Calculations on CsP$_{4}$F$_{13}$ (space group I$\bar{4}$) (-0.75% [001] uniaxial strain) with HSE06@PBE yield a calculated lowest direct bandgap of 6.374 eV. With GW (G0W0 from PBE), we obtain for rock-salt BaTe (+1% equibiaxial strain in (110)) a calculated lowest direct bandgap of 2.851 eV. With PBE0@PBE, we obtain for Cd$_{6}$S$_{3}$Se$_{2}$Te (space group P31m) a calculated lowest direct bandgap of 2.015 eV. With PBE0@PBE, we obtain for MoWS$_{3}$Se (space group Cm) ([001], [010] shear strain component = +4.5%) a calculated lowest direct bandgap of 2.846 eV. Calculations on LiBaF3 (space group Pm-3m) (at 6 GPa) with GW (G0W0 from PBE) yield a calculated lowest direct bandgap of 9.965 eV. Experimentally, LiBaF3 (Pm-3m) at ambient pressure has an optical gap of 10.08 eV (single crystal, VUV absorption edge). Calculations on the gold rhenium oxide AuReO$_{4}$ (space group I4$_{1}$/a) with DFT-LDA yield a calculated lowest direct bandgap of 0.812 eV.